DFT results

Task: estimate the r2SCAN meta-GGA result for double perovskite NbScCa₂O₆.
Answer: formation energy -3.4 eV atom⁻¹

Task: estimate the r2SCAN meta-GGA result for barium bromide [#160].
Answer: formation energy -2.3 eV atom⁻¹
In the lab, BaBr2 (Pnma) shows a formation enthalpy of -757.7 kJ/mol, or -2.618 eV/atom (single crystal, 298.15 K, solution calorimetry).

Task: estimate the DFT (PBE) result for SrBiI (strontium bismuth iodide) [#129].
Answer: formation energy -1.2 eV atom⁻¹

Q: What does r2SCAN+U give for Co₂P₃O₁₀ [#4]?
A: The crystallographic density Dx is 3.60 g/cc and the energy relative to competing phases is 28 meV/atom.

Task: estimate the PW91 result for B1 barium selenide (at 1 GPa).
Answer: theoretical band gap 2.0 eV
As measured, BaSe (Fm-3m) at ambient pressure has a band gap of 3.6 eV.

Q: What does r2SCAN+rVV10 give for germanium ditelluride [#122]?
A: The modulus of rigidity is 9.6 GPa and the Young's modulus is 24.1 GPa.

Q: What does DFT (PBE) give for BaCaDy2Se4S [Cmc21]?
A: The crystallographic density Dx is 5.55 g/cc and the energy relative to competing phases is 24 meV/atom.

Task: estimate the r2SCAN meta-GGA result for MgTcGe₄ (magnesium technetium germanide) [#140].
Answer: formation energy -0.1 eV atom⁻¹

Task: estimate the PET-OMAD-S (machine-learned potential) result for AuCd-type IrMo.
Answer: Voigt–Reuss–Hill shear modulus 159.7 GPa, Hill-averaged Young's modulus 408.2 GPa, VRH Poisson's ratio 0.278, polycrystalline longitudinal sound velocity 5.615 km/s, aggregate shear-wave velocity VS 3.114 km/s and Debye characteristic temperature from elastic data 423.3 K

Q: What does r2SCAN+rVV10 give for TlLu₂CuTe₄ (thallium lutetium copper telluride) [#160]?
A: The crystallographic density Dx is 7.84 g/cc, the energy relative to competing phases is 25 meV/atom and the cohesion energy is 4.26 eV atom⁻¹.

Task: estimate the DFT (PBEsol) result for the Co-Al compound CoAl₃ [#123] (remark: without LO-TO splitting).
Answer: highest-frequency Γ mode without LO–TO splitting 319 1/cm

Q: What does HSE06@PBE give for RbLuSe₂ (rubidium lutetium selenide) [#166] (on the lattice of RbLuS2)?
A: The theoretical band gap is 2.4 eV.